Calculated properties

We ran PET-OMAD-S (machine-learned potential) on LiIrGa2 (Fm-3m) and found that its bulk modulus is 128 GPa.

When TiNi2Al5 (P4/mmm) is calculated with r²SCAN, the bulk modulus is 135 GPa.

We ran r²SCAN on C14 LuTc2 and found that its bulk modulus is 190 GPa.

We ran r2SCAN+rVV10 on KAgO (I4/mmm) and found that its bulk modulus is 36 GPa.

We ran r²SCAN on B1 ScAs and found that its bulk modulus is 92 GPa.

We ran PET-OMAD-S (machine-learned potential) on calcite-type ScBO3 (R-3c) and found that its bulk modulus is 167 GPa. In experiments on it, the bulk modulus is 166 GPa (synchrotron powder XRD in a diamond anvil cell at room temperature).

We ran r²SCAN on KPtAs (P63/mmc) (no spin) and found that its bulk modulus is 54 GPa.

When ordered In0.75Ga0.25P (P-43m) is calculated with PBEsol, the bulk modulus is 71 GPa.

When half-Heusler NbCoSb (F-43m) is calculated with PBEsol, the bulk modulus is 175 GPa.

We ran PET-OMAD-S (machine-learned potential) on ZnTe (F-43m) and found that its bulk modulus is 49 GPa. As measured, it has a bulk modulus of 51 GPa (cubic ZnS type, mean cation polyhedral modulus, equals crystal's by symmetry).

When CoNiSn4 (P4/mmm) is calculated with RPBE, the bulk modulus is 93 GPa.

When LiSi (I4_1/a) is calculated with r²SCAN, the bulk modulus is 56 GPa.

When ordered NaI0.75Cl0.25 (Pm-3m) is calculated with PBEsol, the bulk modulus is 18 GPa.

When KO3Br (R3m) is calculated with PBEsol, the bulk modulus is 21 GPa. As measured, KO3Br (R3m) has a bulk modulus of 18.8 GPa (powder, high-pressure X-ray diffraction).

We ran PBEsol on ordered Mg0.5Cd0.5Se (R3m) and found that its bulk modulus is 50 GPa.

We ran r²SCAN on CuZnGa (F-43m) and found that its bulk modulus is 96 GPa.

When TiCrSi (P4/nmm) is calculated with r²SCAN, the bulk modulus is 129 GPa.

When InGa2AlSb4 (Cm) is calculated with PET-OMAD-S (machine-learned potential), the bulk modulus is 48 GPa.

When α-Mg3Sb2 (at 2 GPa) is calculated with PET-OMAD-S (machine-learned potential), the bulk modulus is 50 GPa. Experiment gives Mg3Sb2 (P-3m1) at ambient pressure a bulk modulus of 36.4 GPa (resonant ultrasound spectroscopy).

We ran r2SCAN+rVV10 on PtOSe (P3m1) and found that its bulk modulus is 91 GPa.

We ran PET-OMAD-S (machine-learned potential) on Ca2GaGe (Amm2) and found that its bulk modulus is 44 GPa.

We ran PBEsol on L12 AuCu3 (Pm-3m) and found that its bulk modulus is 171 GPa. In experiments on AuCu3 (Pm-3m), the bulk modulus is 152 GPa.

We ran PBEsol on Na4H3I (Pm-3m) and found that its bulk modulus is 19 GPa.

We ran r2SCAN+U on CrBr3 (Pm-3m) and found that its bulk modulus is 37 GPa. As measured, CrBr3 (rhombohedral layered, ambient-pressure phase, R-3) has a bulk modulus of 23 GPa (300 K, high-pressure X-ray powder diffraction).

When SrGaSnH (P3m1) (-0.8% biaxial strain in the (0001) plane) is calculated with PBEsol, the bulk modulus is 47 GPa.

We ran PBEsol on W2RhAl5 (P4/mmm) and found that its bulk modulus is 173 GPa.

When 2H graphite (C) (at 2 GPa) is calculated with rev-vdW-DF2, the bulk modulus is 179 GPa. In experiments on C (graphite, P63/mmc) at ambient pressure, the bulk modulus is 33 GPa (298 K).

We ran PBEsol on HfZrNi2Sn2 (P-4m2) and found that its bulk modulus is 138 GPa.

We ran r²SCAN on Zr3Be4Te (P-6m2) and found that its bulk modulus is 113 GPa.

When Rb3IrBr6 (P2_1/c) is calculated with r2SCAN+rVV10, the bulk modulus is 18 GPa.

When ordered ZnS0.5Se0.5 (P-4m2) (-2% biaxial strain in the (001) plane) is calculated with PBEsol, the bulk modulus is 78 GPa.

When KNbO2 (P6_3/mmc) is calculated with PBEsol, the bulk modulus is 153 GPa.